DFT-r2SCAN run on CrIr3 (Pmmn, #59) finished: largest spin moment within a sphere = 2.16 μB
r2SCAN+rVV10 run on TlCrP2Se7 (C2, #5) finished: largest spin moment within a sphere = 2.84 μB
DFT-r2SCAN run on Fe2RuGaC (P4/mmm, #123) finished: largest spin moment within a sphere = 2.28 μB, best other order less best altermagnet = -252 meV per magnetic atom
r2SCAN+rVV10 run on Cd4MnTe5 (I-4) finished: largest spin moment within a sphere = 4.37 μB
r2SCAN+U run on Fe4OF7 (P2_1, #4) finished: largest spin moment within a sphere = 3.81 μB, mean spin splitting in the top 1 eV of filled states = 0.001 eV, mean spin splitting in the bottom 1 eV of empty states = 0.003 eV, best other order less best altermagnet = 0.9 meV per magnetic atom
DFT-r2SCAN run on Yb2O2(CO3) (Cmcm, #63) finished: largest spin moment within a sphere = 0.91 μB, mean spin splitting in the top 1 eV of filled states = 0.003 eV, mean spin splitting in the bottom 1 eV of empty states = 0.00 eV, best other order less best altermagnet = 0.0 meV per magnetic atom
DFT-r2SCAN run on ZrTi2Ge (Cmcm, #63) finished: largest spin moment within a sphere = 0.61 μB
DFT-r2SCAN run on Fe3SnGe2 (P6/mmm) finished: largest spin moment within a sphere = 2.42 μB
r2SCAN+U run on K3FeO3 (C2/m, #12) finished: largest spin moment within a sphere = 3.65 μB
DFT-r2SCAN run on URuS3 (Pnma, #62) finished: largest spin moment within a sphere = 1.92 μB, best other order less best altermagnet = -75 meV per magnetic atom
DFT-r2SCAN run on YFe3Si2 (P6/mmm, #191) finished: largest spin moment within a sphere = 2.29 μB
DFT-r2SCAN run on CaCo2GeN (Cmcm, #63) finished: largest spin moment within a sphere = 1.03 μB
DFT-r2SCAN run on MnGeO (Pmn2_1, #31) finished: largest spin moment within a sphere = 3.60 μB, best other order less best altermagnet = -50 meV per magnetic atom
r2SCAN+U run on angelellite (Fe4O3(AsO4)2) (P-1, #2) finished: largest spin moment within a sphere = 3.95 μB [experiment: ordered moment = 4.37 μB (for Fe, neutron powder diffraction)]
r2SCAN+U+rVV10 run on C2H6CoO6 (P2_1/c, #14) finished: largest spin moment within a sphere = 2.63 μB, mean spin splitting in the top 1 eV of filled states = 0.009 eV, mean spin splitting in the bottom 1 eV of empty states = 0.005 eV, best other order less best altermagnet = 0.1 meV per magnetic atom
r2SCAN+U+rVV10 run on LiFeI4 (P-42c) finished: largest spin moment within a sphere = 3.84 μB, mean spin splitting in the top 1 eV of filled states = 0.046 eV, mean spin splitting in the bottom 1 eV of empty states = 0.012 eV, best other order less best altermagnet = 0.8 meV per magnetic atom